| Formula | Space group | Case | Functional | Volume [Å3/atom] | measured |
|---|---|---|---|---|---|
| alpha-quartz-type GaAsO4 | P3121 | - | LDA | 13.0 | volume = 13.63 Å³/atom (293 K, diffraction) |
| LuZn3GaO6 | R3m | - | r2SCAN | 11.9 | - |
| α-LiIO3 | - | - | r2SCAN | 13.4 | volume = 13.44 Å³/atom (diffraction) |
| BaPt4B | P6/mmm | - | r2SCAN | 17.4 | - |
| Mn3B4 | Immm | - | vdW-DF-cx | 7.8 | volume = 8.24 Å³/atom (diffraction) |
| Li2TaNbOs2Si2 | P-4m2 | - | r2SCAN | 13.8 | - |
| YCd2PO6 | R-3 | - | PBEsol | 11.1 | - |
| BaGeSe2 | C2/c | - | r²SCAN+rVV10 | 31.8 | - |
| BaZrAsPO8 | Cm | (001)-plane biaxial strain: -0.8% | PET-OMAD-S+D3(BJ) (machine-learned potential) | 14.8 | - |
| TiTa2W | P4/mmm | - | HSE06 | 17.2 | - |
| Hf3Sc3Ru4Ga2 | I4/mmm | - | PET-OMat-S (machine-learned potential) | 17.5 | - |
| Sc6RuRh | I4/mmm | - | r2SCAN | 20.9 | - |
| Ni4Ru3Al | Pmmm | +1.5% biaxial strain in the (001) plane | r2SCAN | 12.1 | - |
| Ta2VSiC4 | P3m1 | - | PBEsol | 12.2 | - |
| TiCu4In | F-43m | - | r2SCAN | 13.8 | - |
| LaIr2O6 | P-31m | - | r2SCAN | 13.6 | - |